PBEsol run on ordered CdS0.25Se0.75 [#6], -0.8% biaxial strain in the (001) plane (remark: without LO-TO splitting) finished: ω_max(Γ) = 267 cm^-1
r2SCAN run on Ni5Ga2Si [#139] finished: G-modulus = 73.3 GPa, modulus of elasticity = 196 GPa, lateral contraction ratio ν = 0.34, ρ_calc = 8.55 g/cm³, bulk modulus −V(∂P/∂V) = 201 GPa, universal anisotropy index A^U = 1.6
r2SCAN run on Ag2HgSiSe2S2 [#5] finished: nearest-neighbour bond length d(Si–S) = 2.13 angstrom, nearest-neighbour bond length d(Si–Se) = 2.30 angstrom, nearest-neighbour bond length d(Ag–S) = 2.50 angstrom, nearest-neighbour bond length d(Hg–Se) = 2.65 angstrom
PBEsol run on Hf4CN3 [#47] finished: atomic volume = 12 A^3/atom
r2SCAN run on Au2TaAl [P4mm] finished: atomic volume = 17 A^3/atom
HSEsol run on SrCa2ZnN [#47], C substitutional on N, 1 in 6 finished: electronic DOS in a window of about ±0.4 eV centered on the Fermi energy = 0.555 states/eV per atom
HSE06 run on Cu11Mg4O15 [Pm] finished: largest unsigned sphere-projected magnetic moment among copper sites = 0.74 μB, largest unsigned sphere-projected magnetic moment among oxygen sites = 0.13 μB
HSE06 run on GaBF4 [I-42m] finished: ε_inf = 2.21, n = 1.49, optical birefringence = 0.023, normal-incidence reflectivity from ε∞ = 0.038, electronic polarizability = 6.32 Å³ per formula unit
r2SCAN run on CaAuIn [#62] finished: G-modulus = 23.9 GPa, modulus of elasticity = 63.9 GPa, lateral contraction ratio ν = 0.34, ρ_calc = 8.15 g/cm³, bulk modulus −V(∂P/∂V) = 63.9 GPa, universal anisotropy index A^U = 0.73
r2SCAN run on Zr6As2N [#12] finished: N(EF) = 0.56 per eV per atom
r2SCAN shifted to the HSE06 gap run on Ba3In2O5Cl2 [#139] finished: n(0) = 1.92, ε_inf = 3.69, optical constant n at 589 nm = 1.96, birefringence in the long-wavelength limit = 0.022, Δn(589 nm) = 0.026, νd = 30
r2SCAN+rVV10 run on CaZrO3(001)–Pt(001) interface finished: equilibrium interface separation deq = 1.94 angstrom
r2SCAN+rVV10 shifted to the HSE06 gap run on Cs2DyLuS4 [#164] finished: n(0) = 2.19, ε_inf = 4.80, optical constant n at 589 nm = 2.29, birefringence in the long-wavelength limit = 0.047, Δn(589 nm) = 0.058, νd = 17
r2SCAN+rVV10 run on AgTe2S [#8] finished: incompressibility = 38 GPa
HSE06 run on Li6CrO5Br [I-4m2] finished: largest unsigned sphere-projected magnetic moment among chromium sites = 0.79 μB
r2SCAN run on MnPd7Te2 [#139] finished: bare plasma frequency ωpl = 3.63 eV, r.m.s. Fermi speed = 4.11 ×10⁵ m/s, resistivity–mean free path product (ρλ) = 17.7 ×10⁻¹⁶ Ω m², plasma frequency along the direction where it is lowest = 3.46 eV, Drude plasma energy (maximum over directions) = 3.95 eV, resistivity scaling figure of merit ρλ for the best axis = 17.6 ×10⁻¹⁶ Ω m²
r2SCAN run on Rb2CoF6 [Fm-3m] finished: atomic volume = 17 A^3/atom [experimental value: volume = 16.82 Å³/atom (diffraction)]
r2SCAN run on Zr4GeN2 [Cmcm] finished: ρ_calc = 7.09 g/cm³, E_hull (compound itself excluded from the hull) = 71 meV atom⁻¹, E_coh per atom = 6.59 eV per atom, DOS at the Fermi level = 0.40 per eV per atom
HSE06 run on Sc2TiC2 [#15] finished: electronic DOS in a window of about ±0.2 eV centered on the Fermi energy = 0.199 states/eV per atom
r2SCAN run on TaW5 [#65] finished: ρ_calc = 18.75 g/cm³, E_hull (compound itself excluded from the hull) = -6 meV atom⁻¹, DOS at the Fermi level = 0.34 per eV per atom
RPBE run on (0001)-oriented Ni2In2Sn surface [#156] finished: E_ads of CO (RPBE) = -0.80 eV
r2SCAN+rVV10 run on K3SiS3 [#12] finished: atomic volume = 27 A^3/atom
LDA run on CdIn2SnO6 [#148] (remark: doubtful) finished: hole effective mass mh* harmonically averaged over directions = 1.435 m₀
r2SCAN run on CuMo2SbO8 [#15] finished: rms atomic displacement of copper per Cartesian direction at 298 K = 0.104 angstrom, rms atomic displacement of molybdenum per Cartesian direction at 298 K = 0.069 angstrom, rms atomic displacement of antimony per Cartesian direction at 298 K = 0.083 angstrom, rms atomic displacement of oxygen per Cartesian direction at 298 K = 0.093 angstrom